First-principles data

* Rb2TiSi3O9 (P63/m): r2SCAN aa component of the lattice thermal conductivity tensor at 300 K (BTE with r2SCAN force constants) 2.37 W/m-K, BTE-calculated b-direction phonon thermal conductivity κph at 300 K in r2SCAN 2.37 W/m-K, lattice contribution to the c-axis thermal conductivity at 300 K from Boltzmann transport theory at the r2SCAN level 3.33 W/m-K, MFP below which phonons contribute 50% of κ_lat at 300 K (r²SCAN, BTE) 14.3 nm, Tr(κL)/3 of the isotopically pure material at 300 K (BTE, r2SCAN functional) 2.71 W/m-K, four-phonon scattering fraction for heat-carrying modes at 300 K from the Boltzmann transport equation with r2SCAN 12.8 %
* trigonal CdO (cadmium(II) oxide) (P3m1, No. 156): PBEsol V/N 16.1 Å³ per atom; vs measured: CdO (Fm-3m): volume = 12.95 Å³/atom (diffraction)